| Element | First ionization energy (kJ/mol) |
|---|---|
| rubidium (Rb) | 403 |
| germanium (Ge) | 762 |